NbMoSe4 (space group P-3m1)
functional: r²SCAN+D3(BJ)
formation energy per atom: -0.85 eV per atom

Y3Pd (space group Pnma), (001) surface, ending in Pd over Y
functional: r2SCAN meta-GGA
mean of the two principal surface stresses (tension positive): -0.1 N/m

CuInHfS$_{4}$ (space group Imma), In$_{Hf}$
functional: r²SCAN with HSE06 band edges
acceptor level (0/1-) above E$_{v}$: 0.02 eV
acceptor level (0/1-) below E$_{c}$: 1.28 eV

HfZrTiNi$_{3}$PdAs$_{4}$ (space group Pm)
functional: r2SCAN meta-GGA
V/N: 16.0 Å^3/atom

C14 Laves phase ZrRe$_{2}$
functional: r2SCAN meta-GGA
calculated band-gap energy (incl. SOC): 0.00 eV
experiment: band gap = 0 eV (a metal, no gap)

La$_{3}$RuSi$_{2}$ (space group Pnma)
functional: r2SCAN meta-GGA
principal component of the electric field gradient at the ruthenium site: 16.9 ×10²¹ V/m²
asymmetry parameter of the electric field gradient at Ru: 0.42
Ru quadrupolar coupling magnitude: 188 MHz
highest zero-field quadrupole resonance frequency of the Ru nuclei: 54.7 MHz

Pb(111)/GeO$_{2}$(101) (rutile type) interface
functional: r²SCAN+rVV10
remark: this method failed a lab check: a work of adhesion's change between two substrates
W$_{sep}$: 0.740 J m-2
W$_{adh}$ (upper limit 2 × metal surface energy): 0.739 J m-2
equilibrium contact angle: 54.0 degrees

Y3ScSb2 (space group Ibam)
functional: r²SCAN+rVV10
D(E$_{F}$): 0.63 per eV per atom

Li deposited on AlSb(001)
functional: r2SCAN meta-GGA
interfacial energy γ: -2.10 J m-2

La2CuS4 (space group P21/c), at 300 K
functional: r2SCAN meta-GGA
κ$_{L}$,a: 0.52 W m-1 K-1
b-direction phonon thermal conductivity k$_{ph}$: 0.64 W m-1 K-1
phonon thermal conductivity parallel to c: 0.56 W m-1 K-1

TiMoPd$_{6}$ (space group Pmm2)
functional: r2SCAN meta-GGA
remark: metallic, and in good metals electrons carry most of the heat
K/μ: 3.04
longitudinal acoustic velocity: 5.25 km s⁻¹
shear-wave speed c$_{s}$: 2.51 km s⁻¹
mean sound velocity v$_{m}$: 2.83 km s⁻¹
θ$_{Debye}$: 343 K
κ$_{ph}$,min: 0.95 W m-1 K-1

BaAu$_{4}$Ge$_{2}$ (space group C2/m)
functional: r2SCAN meta-GGA
bulk modulus K: 72 GPa

LaO$_{2}$ (space group C2/m)
functional: DFT (PBEsol)
V/N: 15.1 Å^3/atom

Y$_{3}$Fe$_{8}$Co (space group R$\bar{3}$m)
functional: r²SCAN with spin–orbit coupling
MAE/V: -0.40 MJ/m³
MCA energy: -0.052 meV per magnetic atom
spin magnetization: 1.18 T

Lu$_{2}$PbI$_{2}$ (space group R$\bar{3}$m)
functional: rVV10
lowest optical phonon frequency at Γ (imaginary shown as negative): 53.93 cm-1

La2PtGa7 (space group P-4m2)
functional: r2SCAN meta-GGA
DOS(E$_{F}$) (with SOC): 0.37 per eV per atom

Cd$_{2}$Sn$_{3}$O$_{8}$ (space group C2/m)
functional: SevenNet-l3i5 (machine-learned potential)
Hill-averaged shear modulus G$_{H}$: 32.46 GPa
polycrystalline Young's modulus (Hill): 87.87 GPa
Poisson's ratio ν$_{H}$ in the Hill approximation: 0.353
polycrystalline longitudinal elastic wave velocity v$_{l}$: 4.748 km s⁻¹
shear sound speed (polycrystalline): 2.261 km s⁻¹
Debye characteristic temperature from elastic data: 312.2 K

Mg$_{5}$Rh$_{2}$ (space group Ibam)
functional: r2SCAN meta-GGA
L* (CIELAB colour): 85
a*: -1
CIELAB b*: 10
C* value in CIELAB color space: 10

Co$_{2}$Rh$_{5}$Pt$_{5}$ (space group C2/m)
functional: r2SCAN meta-GGA
elastic tensor component C$_{44}$: 135 GPa
elastic tensor component C$_{55}$: 149 GPa
elastic tensor component C$_{66}$: 144 GPa
elastic tensor component C$_{15}$: -7.5 GPa
elastic tensor component C$_{25}$: 4.3 GPa
elastic tensor component C$_{35}$: -6.2 GPa

Zn$_{3}$TeSe$_{2}$ (space group Cc)
functional: AMSET without the carriers' screening of phonons (r²SCAN's bands fitted to HSE06's, with spin-orbit coupling)
fraction of hole scattering due to polar phonons in the pure crystal at 600 K: 95 %
thermoelectric power factor (PF) anisotropy ratio, best/worst axis, with hole doping optimized for the best axis (AMSET, T = 600 K): 1.4
peak thermoelectric power factor (PF) for holes along the most favorable axis calculated with AMSET at 600 K: 12.2 μW/(cm K²)
AMSET electrical conductivity at 600 K for a hole concentration of 10¹⁹ cm⁻³: 26 S/cm
hole drift mobility μ computed using AMSET at a carrier density of 10¹⁹ cm⁻³ and 600 K: 16 cm² V⁻¹ s⁻¹

Ni3Sn-type MoRh$_{3}$
functional: PBEsol+DMFT
largest lasting magnetic moment of any d shell in the paramagnetic regime: 0.093 Bohr magnetons
maximum instantaneous local moment of a d shell: 1.795 Bohr magnetons
quasiparticle mass enhancement: 1.168

Ca2Ir5SnSi2 (space group P4/mbm)
functional: r2SCAN meta-GGA
Ca 3d projected DOS at the Fermi level (states/eV per Ca atom): 0.10
Ir 5d projected DOS at the Fermi level (states/eV per Ir atom): 0.24
Sn 5s projected DOS at the Fermi level (states/eV per Sn atom): 0.056
Sn 5p projected DOS at the Fermi level (states/eV per Sn atom): 0.19
Si 3p projected DOS at the Fermi level (states/eV per Si atom): 0.085

CdIn2Se4 (space group I-42m), holes
functional: r²SCAN with spin–orbit coupling
largest ratio of power factor to scattering time at 300 K: 8.8 ×10¹⁰ W/(m K² s)
largest ratio of power factor to scattering time at 600 K: 30 ×10¹⁰ W/(m K² s)
largest ratio of power factor to scattering time at 900 K: 53 ×10¹⁰ W/(m K² s)

Ti$_{3}$Mo$_{3}$CN$_{5}$ (space group P3m1)
functional: OFR2
remark: doubtful: it includes the strain energy of another functional's geometry
formation energy per atom: -1.06 eV per atom